According to r²SCAN, CeOF₂ in P4/mmm, #123 has a convex hull distance ΔE_hull of 96 meV atom⁻¹, an E_coh per atom of 5.94 eV atom⁻¹ and a density ρ of 3.72 g/cm3.

According to r²SCAN, CaEuO₂H₂I₂ in Cm, #8 has an on-site magnetic moment m_Eu of 6.73 μB.

At the r²SCAN level, a neutral missing nitrogen atom in Fe₂LaAsN in Cmcm, #63 (N-rich) shows a defect formation energy (no ionic relaxation) of 3.23 eV and a change in net magnetisation of 0.0 μB.

According to HSE06, interstitial O in Hf3ZrO8 in P1 has a (+1/0) thermodynamic transition level above the valence band edge of 0.48 eV, a (+1/0) thermodynamic transition level below the conduction band edge of 5.30 eV, a (0/−2) thermodynamic transition level above the valence band edge of 2.33 eV and a (0/−2) thermodynamic transition level below the conduction band edge of 3.45 eV.

At the PBEsol+SOC level, Al₃Co₄W in I4/mmm, #139 (in the WRu₄Al₃ lattice) shows a density of states within about 0.2 eV of the Fermi energy of 0.417 states/eV per atom, a highest spin moment of any atom of 0.807 μB and a largest absolute orbital contribution to an atom's magnetic moment of 0.042 μB.

At the r²SCAN+rVV10 level, C12H12CoN10O2 in Aea2 shows an elastic constant C11 of 68.1 GPa, an elastic constant C12 of 56.0 GPa, an elastic constant C13 of 16.5 GPa, an elastic constant C22 of 84.1 GPa, an elastic constant C23 of 14.3 GPa and an elastic constant C33 of 25.2 GPa.

At the r²SCAN with HSE06 band edges level, a missing barium atom in ZnBaTe₂O₇ in Ama2, #40 (in the growth limit that most favours this defect) (remark: further charges may be stable) shows a formation energy for EF in the middle of the band gap of 3.10 eV.

At the r²SCAN+rVV10 level, AgMg2InTe4 in I-42m shows an rms thermal displacement of Ag atoms parallel to c at 298 K of 0.185 angstrom, an rms displacement of Ag perpendicular to c at 298 K of 0.177 angstrom, an rms thermal displacement of Mg atoms parallel to c at 298 K of 0.148 angstrom, an rms displacement of Mg perpendicular to c at 298 K of 0.146 angstrom, an rms thermal displacement of In atoms parallel to c at 298 K of 0.134 angstrom and an rms displacement of In perpendicular to c at 298 K of 0.136 angstrom.

At the SCAN level, Al₂Cs₂₆P₆Te₇ in P3̄, #147 shows a calculated minimum direct band gap of 0.94 eV.

At the r²SCAN+rVV10 level, C6H2O2Br4 in P21/c shows a 4p-projected electron count per Br site in the occupied bands of 5.0 and an occupied Br 4p band centre relative to the VBM of -3.01 eV.

According to r²SCAN, WCrCoIr in Pmmm has an avg. spin mag. moment per Cr (own + induced) of 1.65 μB and an avg. spin mag. moment per Co (own + induced) of 0.71 μB.

At the PET-MAD-S 1.6 (machine-learned potential) level, InAgSe₂ in P4/mmm, #123 shows a volume of 22.4 Å3/atom. As measured, InAgSe2 (I-42d) has a volume of 27.00 Å³/atom (diffraction).

According to r²SCAN+rVV10 with HSE06 band edges, an aluminum self-interstitial in Al₄InSb₅ in Imm2, #44 (in the growth limit that most favours this defect) has a formation energy for EF in the middle of the band gap of 2.70 eV.

At the G₀W₀@PBE level, KSi₂P₃ in C2/c, #15 (at the r²SCAN equilibrium geometry) shows a calculated minimum direct band gap of 1.94 eV.

At the r²SCAN and r²SCAN+rVV10 level, zinc-blende MgSe in F-43m shows a high-frequency relative permittivity of 4.24, an ionic dielectric constant ε_ion of 2.37, an optical refractive index of 2.06, a birefringence of 0.000, a sub-gap reflectivity R of 0.120 and an electronic polarizability of 6.46 Å³ per formula unit. In experiments on MgSe (phase not stated), the refractive index is 2.44 (at 589 nm). In experiments on MgSe (rock salt, Fm-3m), the electronic permittivity is 5.9.

According to LDA, ZnGeSb in P3̄m1, #164 has a volume of 25.3 Å3/atom.

At the PET-OMat-S (machine-learned potential) level, BiSrLi in P4/nmm, #129 shows an arithmetic mean of the Voigt and Reuss shear moduli of 20.81 GPa, a VRH-averaged elastic modulus E of 50.31 GPa, an elastic stiffness c11 of 62.62 GPa, an elastic stiffness c12 of 12.43 GPa, an elastic stiffness c13 of 18.49 GPa and an elastic stiffness c33 of 38.92 GPa.

At the r²SCAN+U level, Cu₃EuPb₂Sr₂O₈ in P4/mmm, #123 shows a Vzz(Sr) of -1.58 ×10²¹ V/m², a quadrupole asymmetry parameter for strontium of 0.00, a magnitude of the Sr quadrupole coupling constant of 11.6 MHz, a maximum strontium nuclear quadrupole resonance (NQR) frequency of 1.94 MHz, a Vzz(Pb) of -63.3 ×10²¹ V/m² and a quadrupole asymmetry parameter for lead of 0.00.

At the r²SCAN level, Rh₂HfY in P4/mmm, #123 shows a G-modulus of 40.1 GPa, a modulus of elasticity in tension of 110 GPa, a Poisson's ratio of 0.38, a density ρ of 10.6 g/cm3, a bulk modulus of elasticity of 150 GPa and a universal elastic anisotropy index of 0.59.

At the r²SCAN+rVV10 and r²SCAN level, ZrSeS in P3m1, #156 shows a ν of the strongest IR band of 123 cm⁻¹, an IR intensity of the most intense mode of 1311 km/mol, a total intensity of the IR-active modes of 2168 km/mol and an ωLO,max of 326 cm⁻¹.

According to r²SCAN, Al₂In₃As₅ in R3m, #160 has a volume of 26.2 Å3/atom.

According to HSE06+BSE, Ta₂BaO₆ in Pbam, #55 has a binding energy of the lowest zero-momentum exciton of 0.516 eV and a real part of the complex refractive index at 589 nm with excitonic effects of 2.254.

At the MACE-MPA-0 (machine-learned potential) level, Ni₄PtRu₂Mn in P4/mmm, #123 shows an elastic stiffness c44 of 134.6 GPa, a Poisson's ratio from the Hill-averaged bulk and shear moduli of 0.306, a longitudinal wave speed cL in a polycrystal of 5.602 km/s, a polycrystalline transverse sound velocity of 2.959 km/s and a Debye temperature from elastic constants of 422.5 K.

At the r²SCAN+rVV10 level, the rhombohedral NiS(101̄1)/hexagonal Na₃P(101̄0) interface shows a smallest cross-interface atomic separation of 2.16 angstrom and an interface dipole potential of 2.88 eV.

According to HSE06+SOC, conduction-band electrons in Sb₂SeS₂ in R3̄m, #166 has a thermopower S with 1e+18 carriers/cm³ at 600 K of -458 uV/K, a thermopower S with 1e+19 carriers/cm³ at 600 K of -265 uV/K and a thermopower S with 1e+20 carriers/cm³ at 600 K of -95 uV/K.

At the r²SCAN+rVV10 level, C₁₄H₁₆F₂O₂ in P1̄, #2 shows a shortest H–O distance of 0.98 angstrom, a shortest C–H distance of 1.08 angstrom, a dNN(C–C) of 1.33 angstrom, a shortest C–F distance of 1.37 angstrom and a shortest C–O distance of 1.41 angstrom.

According to r²SCAN+rVV10, VSr₂S₄ in Pnn2, #34 (at a temperature of 300 K) has a phononic part of the thermal conductivity of 0.69 W/(m K), an isotope-pure lattice thermal conductivity (LTC) of 0.69 W/(m K), a phonon thermal conductivity for a grain size of 100 nm of 0.59 W/(m K), a phononic thermal diffusivity of 0.46 mm²/s, a heat capacity at constant volume (Cv) of 1.49 MJ/(m³ K) and a specific-heat-weighted anharmonic phonon linewidth in percent of frequency of 3.9.

According to HSE06, C14H12Br2CoO6 in C2/c has a calculated band gap Eg of 2.88 eV.

At the r²SCAN level, SrAgZn2In in Imm2 shows a density of states at the Fermi energy of 0.49 per eV per atom.

According to r²SCAN+rVV10, Pd(001) on Sn-ended CaSnO3(010) (orthorhombic perovskite structure) (remark: this method failed a lab check: a work of adhesion's change between two substrates) has an ideal work of separation (W_sep) of 1.96 J m-2, a work of adhesion (lesser of the work of separation and twice the metal surface energy) of 1.96 J m-2 and a wetting angle of 94 deg.

At the r²SCAN level, In₄Mg₇ in P6̄m2, #187 shows a formation energy per atom of -0.12 eV atom⁻¹.

At the HSE06 level, AuAgCl6 in R-3 (-1.5% biaxial strain in the (0001) plane, other dimensions held) shows a minimum optical phonon frequency ω_min at the Γ point (imaginary modes negative) of 58.14 cm⁻¹.